Simulation summary

r²SCAN predicts that Mn3NiAl4 (space group Pmmm) has an energy above the convex hull of 43 meV per atom, a cohesive energy E_c of 3.96 eV/atom, a N(E_F) of 0.45 per eV per atom, an unenhanced Sommerfeld coefficient γ of 8.56 mJ/(mol K²) and a volumetric mass density of 5.22 g/cc. r²SCAN predicts that hexagonal Ga₃PtTa₂ (space group No. 194) has an energy above the convex hull of 55 meV per atom, a cohesive energy E_c of 5.47 eV/atom, a N(E_F) of 0.30 per eV per atom, an unenhanced Sommerfeld coefficient γ of 4.20 mJ/(mol K²), a volumetric mass density of 13.82 g/cc and a formation enthalpy with spin-orbit coupling of -0.441 eV/atom. r²SCAN predicts that hexagonal InCuHf (space group No. 186) has an energy above the convex hull of 34 meV per atom, a cohesive energy E_c of 4.44 eV/atom, a N(E_F) of 0.21 per eV per atom, an unenhanced Sommerfeld coefficient γ of 1.53 mJ/(mol K²), a volumetric mass density of 10.64 g/cc and a formation enthalpy with spin-orbit coupling of -0.225 eV/atom. r²SCAN gives hexagonal AuSrAs (space group No. 194) an energy above the convex hull of 0.0 meV per atom, a cohesive energy E_c of 3.76 eV/atom, a N(E_F) of 0.03 per eV per atom, an unenhanced Sommerfeld coefficient γ of 0.24 mJ/(mol K²), a volumetric mass density of 8.03 g/cc and a formation enthalpy with spin-orbit coupling of -1.068 eV/atom. r²SCAN predicts that tetragonal MnAg₃S₄ (space group No. 121) has an energy above the convex hull of 103 meV per atom, a cohesive energy E_c of 3.22 eV/atom, a N(E_F) of 0.32 per eV per atom, an unenhanced Sommerfeld coefficient γ of 6.00 mJ/(mol K²) and a volumetric mass density of 4.86 g/cc. r²SCAN+rVV10 gives hexagonal PtBaSb (space group No. 194) an energy above the convex hull of 7 meV per atom, a cohesive energy E_c of 4.78 eV/atom, a N(E_F) of 0.90 per eV per atom, an unenhanced Sommerfeld coefficient γ of 6.33 mJ/(mol K²), a volumetric mass density of 8.56 g/cc and a formation enthalpy with spin-orbit coupling of -1.034 eV/atom. Experimentally, PtBaSb (P-6m2) has a Sommerfeld coefficient of 6.87 mJ/(mol K²) (by heat capacity, on single crystals). r²SCAN+U gives monoclinic PuCuAg₂O₆ (space group No. 12) an energy above the convex hull of 70 meV per atom, a N(E_F) of 0.28 per eV per atom, an unenhanced Sommerfeld coefficient γ of 6.6 mJ/(mol K²), a volumetric mass density of 7.81 g/cc and a formation enthalpy with spin-orbit coupling of -1.344 eV/atom. r²SCAN gives tetragonal CuAgAsS₄ (space group No. 82) an energy above the convex hull of 91 meV per atom, a cohesive energy E_c of 3.17 eV/atom, a N(E_F) of 0.61 per eV per atom, an unenhanced Sommerfeld coefficient γ of 10.08 mJ/(mol K²) and a volumetric mass density of 3.94 g/cc. r²SCAN+rVV10 predicts that rhombohedral MoNb₂Se₄S₂ (space group No. 160) has an energy above the convex hull of 53 meV per atom, a cohesive energy E_c of 5.01 eV/atom, a N(E_F) of 0.06 per eV per atom, an unenhanced Sommerfeld coefficient γ of 1.17 mJ/(mol K²) and a volumetric mass density of 5.85 g/cc. r²SCAN predicts that tetragonal Rh₂Ba₃O₇ (space group No. 139) has an energy above the convex hull of 50 meV per atom, a cohesive energy E_c of 5.07 eV/atom, a N(E_F) of 0.48 per eV per atom, an unenhanced Sommerfeld coefficient γ of 13.6 mJ/(mol K²) and a volumetric mass density of 7.05 g/cc. r²SCAN+U gives monoclinic Mn₂MgAsO₄ (space group No. 15) an energy above the convex hull of 378 meV per atom, a N(E_F) of 0.017 per eV per atom, an unenhanced Sommerfeld coefficient γ of 0.32 mJ/(mol K²) and a volumetric mass density of 4.89 g/cc. r²SCAN gives DyNi12B6 (space group R-3m) an energy above the convex hull of 0.0 meV per atom, a N(E_F) of 0.47 per eV per atom, an unenhanced Sommerfeld coefficient γ of 20.9 mJ/(mol K²) and a volumetric mass density of 8.28 g/cc. r²SCAN predicts that MgPtGa2 (space group Cmcm) has an energy above the convex hull of 0.0 meV per atom, a cohesive energy E_c of 3.91 eV/atom, a N(E_F) of 0.32 per eV per atom, an unenhanced Sommerfeld coefficient γ of 3.00 mJ/(mol K²), a volumetric mass density of 8.75 g/cc and a formation enthalpy with spin-orbit coupling of -0.629 eV/atom. r²SCAN gives monoclinic Pt₂Ca₅ (space group No. 15) an energy above the convex hull of 0.0 meV per atom, a cohesive energy E_c of 3.85 eV/atom, a N(E_F) of 0.53 per eV per atom, an unenhanced Sommerfeld coefficient γ of 8.75 mJ/(mol K²), a volumetric mass density of 4.82 g/cc and a formation enthalpy with spin-orbit coupling of -0.708 eV/atom. r²SCAN gives tetragonal Ga₃Pt₄TiY₂ (space group No. 115) an energy above the convex hull of 54 meV per atom, a cohesive energy E_c of 5.47 eV/atom, a N(E_F) of 0.68 per eV per atom, an unenhanced Sommerfeld coefficient γ of 16.0 mJ/(mol K²), a volumetric mass density of 10.97 g/cc and a formation enthalpy with spin-orbit coupling of -1.041 eV/atom. r²SCAN gives LaCoAl (space group C2/m) an energy above the convex hull of 52 meV per atom, a cohesive energy E_c of 4.40 eV/atom, a N(E_F) of 0.64 per eV per atom, an unenhanced Sommerfeld coefficient γ of 4.53 mJ/(mol K²) and a volumetric mass density of 6.18 g/cc. r²SCAN gives rhombohedral Sn₂Zn₂Mg₂La (space group No. 166) an energy above the convex hull of 119 meV per atom, a cohesive energy E_c of 2.74 eV/atom, a N(E_F) of 0.26 per eV per atom, an unenhanced Sommerfeld coefficient γ of 4.27 mJ/(mol K²), a volumetric mass density of 5.76 g/cc and a formation enthalpy with spin-orbit coupling of -0.337 eV/atom. r²SCAN predicts that SrCaMgAl (space group F-43m) has an energy above the convex hull of 68 meV per atom, a cohesive energy E_c of 2.41 eV/atom, a N(E_F) of 0.56 per eV per atom, an unenhanced Sommerfeld coefficient γ of 5.32 mJ/(mol K²) and a volumetric mass density of 2.44 g/cc. r²SCAN+rVV10 predicts that NaEu2Se3 (space group Immm) has an energy above the convex hull of 0.0 meV per atom, a cohesive energy E_c of 4.35 eV/atom, a N(E_F) of 1.16 per eV per atom, an unenhanced Sommerfeld coefficient γ of 16.44 mJ/(mol K²) and a volumetric mass density of 5.78 g/cc. r²SCAN+rVV10 gives La4SiTe3 (space group I4/mmm) an energy above the convex hull of 27 meV per atom, a cohesive energy E_c of 5.28 eV/atom, a N(E_F) of 0.44 per eV per atom, an unenhanced Sommerfeld coefficient γ of 8.40 mJ/(mol K²), a volumetric mass density of 6.08 g/cc and a formation enthalpy with spin-orbit coupling of -1.621 eV/atom. r²SCAN gives monoclinic Rh₅Ni₅Cr₂ (space group No. 12) an energy above the convex hull of 86 meV per atom, a cohesive energy E_c of 4.79 eV/atom, a N(E_F) of 1.00 per eV per atom, an unenhanced Sommerfeld coefficient γ of 28.4 mJ/(mol K²) and a volumetric mass density of 10.16 g/cc. r²SCAN predicts that tetragonal AlRu₅Mg₂B₂ (space group No. 127) has an energy above the convex hull of 89 meV per atom, a cohesive energy E_c of 5.38 eV/atom, a N(E_F) of 0.71 per eV per atom, an unenhanced Sommerfeld coefficient γ of 16.6 mJ/(mol K²) and a volumetric mass density of 7.83 g/cc. r²SCAN+rVV10 gives PdSnSe4 (space group P2/m) an energy above the convex hull of 7 meV per atom, a cohesive energy E_c of 3.50 eV/atom, a N(E_F) of 0.10 per eV per atom, an unenhanced Sommerfeld coefficient γ of 1.44 mJ/(mol K²), a volumetric mass density of 6.48 g/cc and a formation enthalpy with spin-orbit coupling of -0.377 eV/atom. r²SCAN gives ScZn5 (space group P6/mmm) an energy above the convex hull of 24 meV per atom, a cohesive energy E_c of 2.15 eV/atom, a N(E_F) of 0.34 per eV per atom, an unenhanced Sommerfeld coefficient γ of 4.80 mJ/(mol K²) and a volumetric mass density of 6.59 g/cc.